compound	symmetry	case	measured	theory	remark	result
ordered Ga0.5Al0.5Sb	No. 115	-	-	DFT (PBEsol)	-	lowest optical phonon at the zone centre (negative if imaginary) 56.61 cm⁻¹; mean lattice thermal conductivity at 300 K 32.72 W/(m K); lattice thermal conductivity across the c axis at 300 K 33.50 W/(m K); lattice thermal conductivity along the c axis at 300 K 31.17 W/(m K); mean lattice thermal conductivity at 300 K with a single isotope of each element 33.46 W/(m K)
InGa3Sb4	P-43m	-	-	PET-OMAD-S (machine-learned potential)	-	shear modulus (Hill average) 24.85 GPa; Young's modulus (Hill average) 63.50 GPa; highest zone-centre vibration of the computed cell 206.5 cm⁻¹; energy of mixing from GaSb and InSb in the F-43m structure 11.84 meV/atom; Poisson's ratio (Hill average) 0.278; Vickers hardness (empirical estimate) 3.752 GPa
(11-20) AgCuI2 surface	No. 156	-	-	r2SCAN+rVV10	-	surface ionisation energy by the slab's functional 5.06 eV; surface electron affinity by the slab's functional 3.78 eV
TaGeC2	No. 160	-	-	r2SCAN meta-GGA	-	volume 13 Å³/atom
phosphoryl trifluoride	No. 14	-	-	r2SCAN+D4	-	magnetic moment 0.0 μB/atom
NaLaNb4O12	Pm	-	-	r2SCAN meta-GGA	-	volume 13 Å³/atom
brownmillerite-type Sr2MnGaO5	-	-	ordered moment 3.16 μB (for Mn, neutron powder diffraction)	r2SCAN+U	-	largest atomic moment 3.26 μB; magnetisation 0.00 T; lead of parallel spins over the best other order -26.3 meV per magnetic atom
CoSbOF5	No. 13	u: 8.3, double counting: following, kelvin: 600	-	PBEsol+DMFT at 600 K with U = 8.3 eV and no U on the anions, paramagnetic	-	paramagnet's gap by DMFT 1.7 eV; paramagnet's largest lasting local moment along one axis by DMFT 2.9 μB; largest instantaneous local moment along one axis by DMFT 2.89 μB
Al2GaN3	No. 139	-	-	r2SCAN meta-GGA	-	volume 9 Å³/atom
Rb3Y2Ta3O12	No. 8	-	-	HSE06 hybrid DFT	-	theoretical band gap 4.7 eV
ordered Ta0.5Nb0.5P	No. 123	-	-	optB88-vdW	-	volume 16 Å³/atom
NdTiO2N	No. 19	-	-	r2SCAN meta-GGA	-	formation energy -2.9 eV/atom
BGa2AlN4	P-42m	-	-	DFT (PBEsol)	-	bulk modulus 226 GPa
IrPb2	Fd-3m	-	-	r2SCAN meta-GGA	-	formation energy 0.3 eV/atom
C15 CaNi2	-	-	-	revPBE	-	formation energy -0.2 eV/atom
FeCoP	No. 62	-	-	DFT (PBE)	-	density 7.42 g/cm³; energy above competing phases -29 meV/atom; cohesive energy 5.03 eV/atom; states at Fermi level 0.25 per eV per atom
TlBeF3	No. 221	-	-	DFT (PBE)	-	formation energy -2.2 eV/atom
NaLiMn2O5	No. 2	-	-	r2SCAN+U	-	volume 10 Å³/atom
LiCaBS3	P-62c	-	-	HSE06 hybrid DFT	-	theoretical band gap 4.1 eV
HgPd2Te3	No. 164	-	-	r2SCAN+rVV10	-	magnetic moment 0.0 μB/atom
RbLi3F4	I-42m	-	-	r2SCANh	-	theoretical band gap 8.1 eV
NbSe2Br2	No. 12	-	-	DFT-LDA	-	theoretical band gap 0.5 eV
Nb4NiSi	No. 124	-	-	r2SCAN meta-GGA	-	spin polarisation of the current, negative for the minority spin 0.0 %; lowest plasma frequency of any direction 2.22 eV; highest plasma frequency of any direction 3.38 eV; resistivity times mean free path 16.5 10⁻¹⁶ Ω m²; resistivity times mean free path, along the best axis 10.7 10⁻¹⁶ Ω m²; resistivity times mean free path, along the worst axis 22.5 10⁻¹⁶ Ω m²
magnesite (magnesium carbonate)	No. 167	-	-	DD-r2SCANH	-	theoretical band gap 9.7 eV
HfNi3H4	No. 160	-	-	r2SCAN meta-GGA	-	formation energy -0.2 eV/atom
palladium dichloride	No. 14	-	PdCl2 (phase not stated): density 4.08 g/cm³ (291 K), cohesive energy 2.83 eV per atom (heats of formation)	r2SCAN+rVV10	-	density 4.45 g/cm³; energy above competing phases 71 meV/atom; cohesive energy 3.00 eV/atom
Fe2SeS3	R-3	-	-	r2SCAN meta-GGA	-	density 5.71 g/cm³; energy above competing phases 61 meV/atom; cohesive energy 3.86 eV/atom
ThFe3Ni2	No. 191	-	-	r2SCAN meta-GGA	-	density 9.63 g/cm³; energy above competing phases 90 meV/atom; cohesive energy 4.99 eV/atom; states at Fermi level 0.83 per eV per atom
B2AlN3	No. 156	-	-	DFT (PBEsol)	without LO-TO splitting	highest zone-center phonon 1158 cm-1
Na3NiGe3	No. 63	-	-	DFT-LDA	-	magnetic moment 0.0 μB/atom
Al4AsP3	P-43m	-	-	PET-OMat-S (machine-learned potential)	-	longitudinal speed of sound in a polycrystal 7.224 km/s; transverse speed of sound in a polycrystal 4.116 km/s; elastic Debye temperature 489.8 K
vacancy-ordered double perovskite Rb2TeBr6	Fm-3m	-	-	r2SCAN meta-GGA	-	volume 36 Å³/atom